First-principles data

| crystal | space group | case | measured | method | bulk modulus B [GPa] |
|---|---|---|---|---|---|
| ordered Sn0.5Ge0.5S2 | I-4, #82 | 1 + 1 superlattice | - | MACE-MPA-0 (machine-learned potential) | 18 |
| PbHoCuSe3 | Pnma | - | - | r²SCAN | 53 |
| VW2NbC4 | Cmm2, #35 | - | - | PBEsol | 342 |
| C27H18Br2 | C2, #5 | - | - | r²SCAN+rVV10 | 10 |
| aluminium arsenate | Cmmm, #65 | - | AlAsO4 (trigonal, P3121): bulk modulus = 36 GPa | SevenNet-l3i5 (machine-learned potential) | 204 |
| barium hexafluoroiridate(IV) | R-3m, #166 | - | - | SevenNet-0 (machine-learned potential) | 47 |
| calcium titanate-type magnesium aluminum oxide | - | - | bulk modulus = 219 GPa (powder, synchrotron X-ray diffraction in a diamond anvil cell) | r²SCAN | 218 |
| YMn6Ge6 | P6/mmm | - | - | r²SCAN | 132 |
| Ag4Sb | I4/m, #87 | - | - | r²SCAN | 88 |
| MoNb4Si3 | I4/mcm, #140 | - | - | r²SCAN | 214 |
| TaTl2KSe4 | I-42m, #121 | - | - | PBEsol | 21 |
| SnCdP14 | Pnma, #62 | - | - | r²SCAN | 26 |